DFT results

* Sc₆Si₂Se₃S [C2/m]: r²SCAN reflectance at a wavelength of 450 nm 33 %, reflectance at a wavelength of 550 nm 39 %, reflectance at a wavelength of 633 nm 42 %, reflectance at a wavelength of 650 nm 42 %
* Ba₅Sb₂Te [Cmcm]: r²SCAN+rVV10 maximum local magnetic moment 0.05 μ_B, spontaneous magnetization 0.02 T, absolute value of the spin polarization at EF 23 %
* SrCr3Ti4O12 [Im-3]: r²SCAN+U (Vxx − Vyy)/Vzz at the Ti site 0.00, Ti quadrupolar coupling magnitude 3.20 MHz, highest-frequency Ti NQR line 0.685 MHz, electric field gradient (EFG) Vzz at oxygen nuclei -2.25 ×10²¹ V/m², (Vxx − Vyy)/Vzz at the O site 0.48, O quadrupolar coupling magnitude 1.39 MHz
* CsTl₂TaO₄ [Imm2]: r²SCAN mean Bader charge on cesium atoms 0.86 e, mean Bader charge on thallium atoms 0.70 e, mean Bader charge on tantalum atoms 2.75 e, mean Bader charge on oxygen atoms -1.25 e
* Bi2Sb2S3Te3 [C2/m], neutral S vacancy (6-fold site), 30-atom cell, from the pure elements: HSE06+D3(BJ) (remark: doubtful: it includes the strain energy of another functional's geometry) ΔEf 2.53 eV
* MoCoNi₄ [C2/m]: r²SCAN Co quadrupolar coupling magnitude 22.9 MHz, highest-frequency Co NQR line 4.59 MHz
* Ge₇C [Amm2], +0.8% biaxial strain in the (001) plane: GFN1-xTB (tight binding) volume per atom 21.6 A^3/atom
* K₄LiPu₃O₁₂ [P1]: r²SCAN+U energy above the convex hull 8 meV per atom, calculated density 5.88 g/cc
* elpasolite Cs₂NaLaI₆: PBEsol ΔSCF, scaled to measurement estimated lowest 4f→5d absorption energy of Ce³⁺ 3.41 eV
* NbCu₅ [F-43m]: SCAN+rVV10 volume per atom 12.3 A^3/atom
* Li3Cr3SiO8 [R-3m]: r²SCAN+U mean Bader charge on lithium atoms 0.91 e, mean Bader charge on chromium atoms 1.82 e, mean Bader charge on silicon atoms 3.30 e, mean Bader charge on oxygen atoms -1.44 e
* Cu₄Ag₃ [I4/mmm]: r²SCAN mean ε2 over 800–2500 nm (interband only, no Drude term) 7.8
* VCr₂Ga [Ama2], at 300 K: r²SCAN (remark: metallic, and in good metals electrons carry most of the heat; the lattice part leaves out scattering by electrons, so may be too high) intragranular κ_lat along the a axis (grain size 100 nm) 14 W/m·K, intragranular κ_lat along the b axis (grain size 100 nm) 12 W/m·K, single-grain lattice thermal conductivity κl (c axis, 100 nm grain) 12 W/m·K
* Li₂TlSbO₄ [I-42m]: MACE-MPA-0 (machine-learned potential) (remark: without LO-TO splitting) highest phonon wavenumber at q = 0 (without LO–TO splitting) 676 cm-1
* CaNb2F12 [C2]: r²SCAN+rVV10 and r²SCAN maximum longitudinal piezoelectric stress coefficient 0.06 C/m², maximum longitudinal piezoelectric coefficient d33* 4.8 pC/N, largest piezoelectric shear constant d 13.5 pC/N, magnitude of dh 0.4 pC/N, piezoelectric voltage constant g33 maximized over crystal orientation 90.5 mV m/N, max. thickness-mode k² 0.2 %
* PdAgAu [I4mm]: r²SCAN optical dielectric constant (real part, 633 nm) -7.9, imaginary relative permittivity (2nk) at 633 nm 16
* CuFe₃Ni₃ [R3m]: PBEsol (remark: doubtful) magnetization M 1.28 Bohr magnetons per atom
* CaIrO3-type MgGeO₃: HSE06 electronic dielectric constant 3.56, n 1.89, Δn 0.093, reflectivity below the band gap 0.094, electronic dipole polarizability 5.00 Å³ per formula unit; vs expt.: MgGeO3 (phase not stated): refractive index 1.741 (at 589 nm, least principal value)
* Ca2Pt3Zn [R-3m]: PBEsol with spin–orbit coupling EPC constant λ 0.19, partial λ of the lowest three phonon branches relative to λ_tot 32 %, superconducting transition temperature 0.00 K, superconducting critical temperature Tc (anisotropic calculation) 0.00 K, Sommerfeld constant γ including the electron-phonon factor (1 + λ) 5.2 mJ/(K² mol of formula units), sum of the spin-up and spin-down DOS at the Fermi energy 0.31 per eV per atom
* Ba₂InReO₆ [Fm-3m]: r²SCAN shear elastic modulus 61.1 GPa, tensile modulus 163 GPa, Poisson's ratio ν 0.33, calculated density 7.96 g/cc, bulk modulus B 160 GPa, universal anisotropy index A^U 0.12
* La4RuGe [C2/c]: r²SCAN (remark: metallic, and in good metals electrons carry most of the heat) Pugh's ductility index (B/G) 1.85, longitudinal sound velocity 3.01 km/s, shear wave velocity 1.68 km/s, average sound speed v_avg 1.87 km/s, T_Debye 180 K, κ_min 0.37 W/m·K
* 1T-TiS₂: r²SCAN+rVV10 energy above the convex hull 0.0 meV per atom, E_coh 5.20 eV atom⁻¹, calculated density 3.22 g/cc; vs expt.: cohesive energy 4.94 eV per atom (heats of formation), density 3.22 g/cm³ (approximate)
* Zr₃Co₂AuAl₃ [P-62m]: r²SCAN elastic constant C11 247 GPa, elastic constant C12 70.8 GPa, elastic constant C13 106 GPa, elastic constant C33 199 GPa, elastic constant C44 104 GPa
* Ir₂Co₂SiGe [P4mm], 1 + 1 superlattice: PET-OMat-S (machine-learned potential) Voigt–Reuss–Hill shear modulus 59.32 GPa, isotropic Young's modulus in the Voigt–Reuss–Hill (VRH) scheme 163.4 GPa, ω_max(Γ) of the simulation cell 431.4 cm-1, isotropic Poisson ratio (VRH) 0.378, isotropic aggregate VP 4.864 km/s, polycrystalline transverse sound velocity 2.156 km/s
* Mn2NiGe [P4/mmm]: r²SCAN elastic constant C11 172 GPa, elastic constant C12 71.7 GPa, elastic constant C13 87.2 GPa, elastic constant C33 208 GPa, elastic constant C44 94.1 GPa, elastic constant C66 79.2 GPa
* Nb3Mo2Fe [Cmmm]: r²SCAN formation energy -0.04 eV atom⁻¹
* Sr₂AuUS₅ [Cmc2₁]: r²SCAN magnetization M 0.15 Bohr magnetons per atom
* Zr3NbSi2C2 [P3m1]: PET-OMat-S (machine-learned potential) (remark: without LO-TO splitting) highest phonon wavenumber at q = 0 (without LO–TO splitting) 575 cm-1
* Na₃RhH₆ [Pnma], electrons as charge carriers: HSE06 with spin–orbit coupling (S²σ/τ)_max at T = 300 K 7.1 ×10¹⁰ W/(m K² s), (S²σ/τ)_max at T = 600 K 20 ×10¹⁰ W/(m K² s), (S²σ/τ)_max at T = 900 K 32 ×10¹⁰ W/(m K² s)
* La3CoSn [P-1]: r²SCAN calculated electronic band gap Eg with SOC included 0.00 eV
* Ca₂MoO₅(001) surface [C2]: r²SCAN surface ionization potential 5.46 eV
* Ca2PdPtO6 [P312]: PBEsol static dielectric constant κ 10.5